Within PBEsol+DMFT, HfIrNi2Ge2 (space group P4mm) is found to have an electronic specific heat coefficient of 12.432 mJ/(mol K²).
Within PBEsol+DMFT, trigonal CoMn (space group P3m1) (+2.4% biaxial strain in the (10-10) plane) is found to have an electronic specific heat coefficient of 14.582 mJ/(mol K²).
HfZrV2Se8 (space group P2/m) (at 4 GPa) was studied in PBEsol+DMFT, where its electronic specific heat coefficient equals 44.48 mJ/(mol K²).
Within r²SCAN, hexagonal GdRh₅ (space group P6/mmm) is found to have a distance to the convex hull of 70 meV per atom, an atomization energy per atom of 5.51 eV per atom, a DOS at the Fermi level of 1.16 per eV per atom, a band-structure Sommerfeld coefficient γ_band of 16.44 mJ/(mol K²) and a calculated density of 11.11 g/cm³.
SrHfTeO6 (space group P-31c) was studied in r²SCAN, where its phonon entropy at 50 K equals 18.0 J/(mol K), its phonon entropy at 100 K equals 54.0 J/(mol K), its phonon entropy at 200 K equals 125.1 J/(mol K), its phonon entropy at 298 K equals 185.4 J/(mol K), its phonon entropy at 600 K equals 318.6 J/(mol K) and its phonon entropy at 1000 K equals 427.5 J/(mol K).
Within r²SCAN, tetragonal Fe₃PtAl₄ (space group P4/mmm) is found to have a distance to the convex hull of 74 meV per atom, an atomization energy per atom of 4.69 eV per atom, a DOS at the Fermi level of 0.42 per eV per atom, a band-structure Sommerfeld coefficient γ_band of 8.00 mJ/(mol K²), a calculated density of 7.63 g/cm³ and a formation enthalpy with spin-orbit coupling of -0.428 eV per atom.
Within PBEsol+DMFT, cubic RuNiP (space group F-43m) is found to have an electronic specific heat coefficient of 3.663 mJ/(mol K²).
tetragonal LaRh₂In₂B (space group P4/mmm) was studied in PBEsol+DMFT, where its electronic specific heat coefficient equals 17.418 mJ/(mol K²).
rhombohedral Ti₂PTe (space group R3m) was studied in r²SCAN, where its distance to the convex hull equals 102 meV per atom, its atomization energy per atom equals 4.76 eV per atom, its DOS at the Fermi level equals 0.65 per eV per atom, its band-structure Sommerfeld coefficient γ_band equals 6.12 mJ/(mol K²), its calculated density equals 5.73 g/cm³ and its formation enthalpy with spin-orbit coupling equals -1.005 eV per atom.
tetragonal BeCdSi₂As₄ (space group I-4) was studied in r²SCAN, harmonic, at constant volume, where its harmonic heat capacity CV at 298 K (r2SCAN) equals 174.4 J/(mol K).
tetragonal BeGeSb₂ (space group I-42d) was studied in GGA-PBEsol, where its softest optical mode frequency at q = 0 (negative if unstable) equals 65.41 cm-1, its αV/3 (300 K) equals 5.734 ×10⁻⁶ K⁻¹, its average Grüneisen parameter at 300 K equals 0.681, its CP(T = 300 K) equals 88.28 J/(mol K) and its entropy at 298.15 K equals 128.20 J/(mol K).
Within PBEsol+DMFT, hexagonal TaTiN₂ (space group P-62m) is found to have an electronic specific heat coefficient of 7.048 mJ/(mol K²).
rhombohedral Sc₄Cu₂AuAl (space group R-3m) was studied in r²SCAN, where its distance to the convex hull equals 43 meV per atom, its atomization energy per atom equals 4.34 eV per atom, its DOS at the Fermi level equals 0.62 per eV per atom, its band-structure Sommerfeld coefficient γ_band equals 11.68 mJ/(mol K²), its calculated density equals 6.02 g/cm³ and its formation enthalpy with spin-orbit coupling equals -0.491 eV per atom.
Within r²SCAN+rVV10, orthorhombic Ba₂ZnAs₂ (space group Ibam) is found to have a phonon entropy at 50 K of 34.5 J/(mol K), a phonon entropy at 100 K of 90.5 J/(mol K), a phonon entropy at 200 K of 167.0 J/(mol K), a phonon entropy at 298 K of 214.5 J/(mol K), a phonon entropy at 600 K of 300.5 J/(mol K) and a phonon entropy at 1000 K of 364.0 J/(mol K).
Within r²SCAN, MgZrZnGa (space group Pmmm) is found to have a distance to the convex hull of 24 meV per atom, an atomization energy per atom of 3.33 eV per atom, a DOS at the Fermi level of 0.35 per eV per atom, a band-structure Sommerfeld coefficient γ_band of 3.24 mJ/(mol K²) and a calculated density of 5.87 g/cm³.
tetragonal Sc₃NbRh₄ (space group P4/mmm) was studied in r²SCAN, where its distance to the convex hull equals 60 meV per atom, its atomization energy per atom equals 5.89 eV per atom, its DOS at the Fermi level equals 0.62 per eV per atom, its band-structure Sommerfeld coefficient γ_band equals 11.68 mJ/(mol K²) and its calculated density equals 8.12 g/cm³.
hexagonal HfTiB₄ (space group P6/mmm) was studied in GGA-PBEsol, where its entropy at 298.15 K equals 69.12 J/(mol K).
Within r²SCAN, Ba3Sr2Ca3 (space group Immm) is found to have a distance to the convex hull of 19 meV per atom, an atomization energy per atom of 1.99 eV per atom, a DOS at the Fermi level of 0.54 per eV per atom, a band-structure Sommerfeld coefficient γ_band of 10.16 mJ/(mol K²) and a calculated density of 2.67 g/cm³.
Within r²SCAN, cubic Laves phase PuNi₂ is found to have a distance to the convex hull of 0.0 meV per atom, an atomization energy per atom of 4.49 eV per atom, a DOS at the Fermi level of 0.51 per eV per atom, a band-structure Sommerfeld coefficient γ_band of 3.60 mJ/(mol K²), a calculated density of 13.46 g/cm³ and a formation enthalpy with spin-orbit coupling of -0.330 eV per atom. Experimentally, PuNi2 (Fd-3m) has a density of 13.1 g/cm³ (Cu2Mg type, X-ray).
Pd6ZnAs2 (space group C2/m) was studied in r²SCAN, where its distance to the convex hull equals 116 meV per atom, its atomization energy per atom equals 3.84 eV per atom, its DOS at the Fermi level equals 0.41 per eV per atom, its band-structure Sommerfeld coefficient γ_band equals 8.64 mJ/(mol K²) and its calculated density equals 10.44 g/cm³.
Within r²SCAN, orthorhombic Sr₂CoPdIn₄ (space group Amm2) is found to have a distance to the convex hull of 128 meV per atom, an atomization energy per atom of 3.20 eV per atom, a DOS at the Fermi level of 0.44 per eV per atom, a band-structure Sommerfeld coefficient γ_band of 8.24 mJ/(mol K²) and a calculated density of 6.71 g/cm³.
Within r²SCAN, amorphous Mo₀.₇₄Si₀.₂₆ (remark: a learned potential made the glass) is found to have a DOS at the Fermi level of 0.64 per eV per atom and a bare band specific-heat coefficient γb of 1.8 ×10⁻⁴ k_B/K per atom.
Within r²SCAN, tetragonal NiCo₁₆FeS₁₆ (space group P4/mmm) is found to have a distance to the convex hull of 72 meV per atom, an atomization energy per atom of 4.31 eV per atom, a DOS at the Fermi level of 0.30 per eV per atom, a band-structure Sommerfeld coefficient γ_band of 23.8 mJ/(mol K²) and a calculated density of 5.63 g/cm³.
monoclinic Tb₂MgGeO₆ (space group P2₁/c) (element: Ge) was studied in a learned potential, harmonic, at constant volume, without any electrons' part, on a structure that the potential relaxed and DFT didn't, where its constant-volume heat capacity CV at 298 K (MLIP, harmonic approximation) equals 189 J/(mol K).
Within r²SCAN+rVV10, monoclinic Pt₂SnSe₆ (space group C2/m) is found to have a heat capacity at 50 K and constant volume of 63.9 J/(mol K), a heat capacity at 100 K and constant volume of 145.8 J/(mol K), a heat capacity at 200 K and constant volume of 198.9 J/(mol K), a heat capacity at 298 K and constant volume of 212.4 J/(mol K), a heat capacity at 600 K and constant volume of 221.4 J/(mol K) and a heat capacity at 1000 K and constant volume of 223.2 J/(mol K).
Within PBEsol+DMFT, tetragonal HfVW (space group P4/nmm) is found to have an electronic specific heat coefficient of 9.321 mJ/(mol K²).
laitakarite (Bi₄Se₃) was studied in r²SCAN+rVV10, where its phonon entropy at 50 K equals 74.2 J/(mol K), its phonon entropy at 100 K equals 163.1 J/(mol K), its phonon entropy at 200 K equals 273.7 J/(mol K), its phonon entropy at 298 K equals 341.6 J/(mol K), its phonon entropy at 600 K equals 462.7 J/(mol K) and its phonon entropy at 1000 K equals 551.6 J/(mol K). When it is measured, the standard entropy is 391 J/(mol K) (powder, 298 K, EMF of concentration cells).
Within PBEsol+DMFT, tetragonal Ti₂ZnSb₃ (space group P-4m2) is found to have an electronic specific heat coefficient of 10.890 mJ/(mol K²).
CaMg3Ni8 (space group R3m) was studied in r²SCAN, where its distance to the convex hull equals 11 meV per atom, its atomization energy per atom equals 3.85 eV per atom, its DOS at the Fermi level equals 0.76 per eV per atom, its band-structure Sommerfeld coefficient γ_band equals 21.6 mJ/(mol K²) and its calculated density equals 6.02 g/cm³.
pyrite-type SnO₂ (space group Pa-3) was studied in r²SCAN, where its phonon entropy at 50 K equals 2.4 J/(mol K), its phonon entropy at 100 K equals 11.4 J/(mol K), its phonon entropy at 200 K equals 33.0 J/(mol K), its phonon entropy at 298 K equals 52.5 J/(mol K), its phonon entropy at 600 K equals 96.9 J/(mol K) and its phonon entropy at 1000 K equals 132.9 J/(mol K). Measurements on SnO2 (P42/mnm) find a standard entropy of 49 J/(mol K) (298 K).
Within r²SCAN, quasi-harmonic to first order, at constant pressure, with the electrons' part, if any, cubic Tm₃Au₃Sb₄ (space group I-43d) is found to have a CP (r²SCAN, T = 300 K) of 250 J/(mol K).
Within r²SCAN+rVV10, monoclinic BaSn₂O₂(OH)₂ (space group P2₁/m) is found to have a phonon entropy at 50 K of 33.3 J/(mol K), a phonon entropy at 100 K of 81.9 J/(mol K), a phonon entropy at 200 K of 160.2 J/(mol K), a phonon entropy at 298 K of 219.6 J/(mol K), a phonon entropy at 600 K of 344.7 J/(mol K) and a phonon entropy at 1000 K of 446.4 J/(mol K).